{"compound": "Br2I2MnTl2", "space_group": "C2/m, no. 12", "method": "r²SCAN+U+rVV10", "E_f [eV atom⁻¹]": -0.90}
{"compound": "AgGa2LiS4", "space_group": "I-42m, no. 121", "method": "SevenNet-l3i5 (machine-learned potential)", "volume per atom [Å³/atom]": 21.1}
{"compound": "Ca2CrPt7P3", "space_group": "I-4m2", "method": "r²SCAN", "fractional change in magnetic moment per fractional change in volume": 0.29, "bulk modulus [GPa]": 165}
{"compound": "pyrargyrite (silver thioantimonite)", "space_group": "R3c, no. 161", "method": "r²SCAN", "volume per atom [Å³/atom]": 22.8, "measured": "volume = 21.94 Å³/atom (diffraction)"}